Computed values

Calculations on RuCo$_2$Sc$_8$ (space group C2/m) with r2SCAN+rVV10 yield a K$_0$ of 88 GPa.

With r²SCAN, we obtain for Ru$_4$Nb$_3$Zr (space group Pmmm) a product of resistivity and electron mean free path along the least favourable axis of 11.7 ×10⁻¹⁶ Ω m² and a transport spin polarization P$_t$ of 4 %.

With r²SCAN, we obtain for Ir$_3$VTi$_4$ (space group Pmmm) a V-site V$_{zz}$ of -5.08 ×10²¹ V/m², a η of the EFG at V of 0.01, a V quadrupolar coupling magnitude of 6.39 MHz and a maximum vanadium nuclear quadrupole resonance (NQR) frequency of 1.37 MHz.

Calculations on Co$_6$Nb$_2$B (space group Fm$\bar{3}$m) with r²SCAN yield an imaginary part of the dielectric constant due to interband transitions at 3 eV of 22 and an imaginary part of the dielectric constant due to interband transitions at 5 eV of 11.

Calculations on C$_{12}$H$_8$Cl$_2$N$_4$Ni (space group Fdd2) with r2SCAN+rVV10 yield a VB effective density of states at 300 K of 7.4e+20 cm^-3, a valence-band separation E$_{v1}$ − E$_{v2}$ within the VBM spin channel of 0.00 eV and a splitting between the highest spin-up and highest spin-down valence states of 0.35 eV.

With r2SCAN+rVV10, we obtain for IrLa$_3$NSe (space group P2$_1$/m) a 5d-projected local density of states at the Fermi level per eV per lanthanum atom of 0.59, a 4f-projected local density of states at the Fermi level per eV per lanthanum atom of 0.041, a 5d-projected local density of states at the Fermi level per eV per iridium atom of 0.10, a 2p-projected local density of states at the Fermi level per eV per nitrogen atom of 0.090 and a 4p-projected local density of states at the Fermi level per eV per selenium atom of 0.092.

Calculations on the (10$\bar{2}$) surface plane of Zn$_2$HgMg$_2$Se$_5$ (space group C2) with r²SCAN yield an E$_{vac}$ − E$_{VBM}$ of 6.09 eV.

Calculations on NpPb$_2$Na$_3$S$_6$ (space group C2/m) with r²SCAN yield an occupation n_6s per Pb atom of 1.9, an occupied Pb 6s band centre relative to the VBM of -6.46 eV, an occupation n_6p per Pb atom of 1.5, an occupation n_6d per Np atom of 2.5, an occupation n_5f per Np atom of 3.9 and an occupied Np 5f band centre relative to the VBM of -1.04 eV.

Calculations on a-Si$_{0.68}$Sr$_{0.32}$O$_{0.4}$N$_{0.85}$ with r2SCAN+rVV10 (remark: a learned potential made the glass) yield a gravimetric density of 3.528 g/cc, a Young's modulus of 119.264 GPa, an average cation coordination number of 4.868, a mean nearest-neighbour bond distance of 2.141 Å and a formation energy relative to the pure elements of -1.819 eV per atom.

With r²SCAN, we obtain for Pt$_3$Ni$_4$ (space group Immm) a DOS at the Fermi level (SOC included) of 1.06 per eV per atom and an atomisation energy per atom including spin-orbit effects of 4.92 eV per atom.

Calculations on quartz-type germanium dioxide (uniaxial strain ε = +0.8% along [1$\bar{1}$00]) with r²SCAN yield a min. optical phonon freq. at Γ (imag. as negative) of 119.3 1/cm, an average electronic part of the relative permittivity of 2.942 and a polarization-averaged long-wavelength refractive index of 1.715. Experimentally, unstrained GeO2 (P42/mnm) has an electronic permittivity of 4.1 (in the basal plane). Experimentally, unstrained GeO2 (crystalline, 4-coordinated Ge, P3121) has a refractive index of 1.708 (at 589 nm, mean over crystal directions if anisotropic).

With r2SCAN+rVV10, we obtain for Nb$_3$Se$_2$ (space group I4/mmm) a volumetric mass density of 7.42 g/cc, an E$_{coh}$ per atom of 5.87 eV per atom and a total DOS at the Fermi energy of 0.373 per eV per atom.

Calculations on Sr2HfS4 (space group Pbam) with r2SCAN+rVV10 yield a phonon free energy at 50 K of 34 meV per atom, a phonon free energy at 100 K of 30 meV per atom, a phonon free energy at 200 K of 12 meV per atom, a phonon free energy at 298 K of -17 meV per atom, a phonon free energy at 600 K of -147 meV per atom and a phonon free energy at 1000 K of -379 meV per atom.

Calculations on In$_2$Ag$_2$Pd$_2$ZrHf (space group P$\bar{4}$m2) with r²SCAN yield a mean net atomic charge of Hf from Bader analysis of 1.66 e, a mean net atomic charge of Zr from Bader analysis of 1.60 e, a mean net atomic charge of Pd from Bader analysis of -1.14 e, a mean net atomic charge of Ag from Bader analysis of -0.67 e and a mean net atomic charge of In from Bader analysis of 0.18 e.

With r2SCAN+rVV10, we obtain for BiHgAs (space group Cmcm) a Bi-site V$_{zz}$ of 25.4 ×10²¹ V/m², a η of the EFG at Bi of 0.51, a Bi quadrupolar coupling magnitude of 259 MHz, a maximum bismuth nuclear quadrupole resonance (NQR) frequency of 42.2 MHz, an As-site V$_{zz}$ of -2.73 ×10²¹ V/m² and a η of the EFG at As of 0.47.

With vdW-DF, we obtain for TiAg$_2$MgSe$_4$ (space group I$\bar{4}$) a cell volume per atom of 28.7 Å3/atom.

Calculations on Sn$_2$PdZr$_6$ (space group P$\bar{6}$2m) with r²SCAN yield an unscreened free-carrier plasma energy ħω_p of 3.66 eV, a lowest of the three principal unscreened plasma energies of 2.13 eV, a lowest plasmon frequency of 15.49 eV, a −ε$_1$/ε$_2$ at 633 nm of 0.02, a solar absorptance α$_s$ (opaque) of 44 % and a fraction of daylight transmitted by a 10-nm-thick film of 26 %.

Calculations on Ir$_4$Sr$_7$O$_{15}$ (space group R32) with r²SCAN yield a mean specific surface energy of the Wulff polyhedron of 0.81 J/m^2, a fractional area of the dominant set of symmetry-equivalent faces on the Wulff polyhedron of 59 %, a flatness of the crystal's equilibrium form of 1, an elongation ratio of the Wulff shape of 2.1, a sphericity of the equilibrium crystal shape of 0.87 and a formation energy ΔE$_f$ for a 5 nm crystallite of -1.970 eV per atom.

Calculations on rhombohedral B$_{13}$C$_2$ with r²SCAN yield an elastic constant C$_{11}$ of 541 GPa, an elastic constant C$_{12}$ of 116 GPa, an elastic constant C$_{13}$ of 73.6 GPa, an elastic constant C$_{33}$ of 470 GPa, an elastic constant C$_{44}$ of 112 GPa and an elastic constant C$_{14}$ of 8.3 GPa.

With r²SCAN, we obtain for KLuS2 (space group R-3m) (at 600 K) a single-grain lattice thermal conductivity κ$_l$ (a axis, 100 nm grain) of 2.3 W/m-K, a lattice contribution to the thermal conductivity along b within one grain of size 100 nm of 2.3 W/m-K and a lattice thermal conductivity along the c axis within a single 100 nm grain of 0.91 W/m-K.

Calculations on AuLaS$_2$ (space group P2$_1$/m) with r²SCAN yield a calculated E$_{gap}$ of 1.67 eV.

Calculations on MnPbLi$_3$O$_6$ (space group P1) with r2SCAN shifted to the HSE06 gap yield a calculated absorption onset relative to the band gap of 0.13 eV, a photon energy at which the direct absorption coefficient reaches 10 μm⁻¹ of 1.65 eV, a direct optical absorption coefficient α at λ = 589 nm of 10 per μm and an ideal solar cell efficiency for a 0.5 μm thick absorber with direct absorption only of 27.2 %.

With r2SCAN with HSE06 band edges, we obtain for V on 4H-SiC(0001) (remark: this method failed its lab check) an n-type Schottky barrier height of 0.98 eV and a p-type Schottky barrier height of 2.16 eV.

Calculations on Ag$_3$Na$_4$CsF$_{12}$ (space group Im$\bar{3}$) with HSE06 yield a calculated single-spin-channel band gap of 3.98 eV.

With r2SCAN with HSE06 band edges, we obtain for a magnesium-for-lutetium substitution in GaLu$_5$S$_9$ (space group P$\bar{1}$) (2i site at (0.25, 0.49, 0.01)) (remark: further charges may be stable) a zero-phonon line (ZPL) for electron capture at q = 0 of 2.44 eV, a lattice relaxation energy for electron capture by the 0 charge state of 0.56 eV, a mean phonon energy E$_{ph}$ for capture of an electron by the 0 charge state of 27 meV, a lower limit of the Huang-Rhys parameter for electron capture at q = 0 of 21.2, a classical electron capture barrier ΔE$_b$ (initial charge 0) of 1.55 eV and a peak photon energy emitted if electron capture by the 0 charge state is radiative of 1.87 eV.

With the study of a defect (r2SCAN, against HSE06's band edges), we obtain for a manganese-for-gallium substitution in Ga$_2$Sr$_3$O$_6$ (space group I4/mmm) a mid-gap defect formation energy in the most favourable chemical-potential limit of -0.26 eV.

With r2SCAN+U and HSE06, we obtain for RuCoSr$_2$O$_6$ (space group C2/m) a low-frequency dielectric constant of 34.6.

With LDA, we obtain for a niobium-for-hafnium substitution in Al$_5$IrHf (space group P4/mmm) (1 in every 4 substituted) a density of electronic states g(E) within roughly 0.4 eV on either side of the Fermi level of 0.381 states/eV per atom.

Calculations on D03 GaFe$_3$ (space group Fm$\bar{3}$m) with PBEsol+DMFT yield a largest lasting magnetic moment of any d shell in the paramagnetic regime of 2.352 Bohr magnetons and a largest instantaneous d-shell moment m$_{inst}$ of 2.629 Bohr magnetons.

Calculations on InPtGe (space group R$\bar{3}$m) with r²SCAN yield a K$_0$ of 114 GPa.

Calculations on Sr2MnMoO6 (space group P21/c) with r2SCAN+U yield an elastic constant C$_{44}$ of 76.2 GPa, an elastic constant C$_{55}$ of 73.4 GPa, an elastic constant C$_{66}$ of 54.0 GPa, an elastic constant C$_{15}$ of -2.5 GPa, an elastic constant C$_{25}$ of 2.0 GPa and an elastic constant C$_{35}$ of -2.2 GPa.

Calculations on GaMgSm (space group P$\bar{6}$2m) with HSE06 yield an undoped electrical conductivity over relaxation time at 300 K of 40 ×10¹⁸ per Ω m s, an undoped electrical conductivity over relaxation time at 600 K of 41 ×10¹⁸ per Ω m s and an undoped electrical conductivity over relaxation time at 900 K of 44 ×10¹⁸ per Ω m s.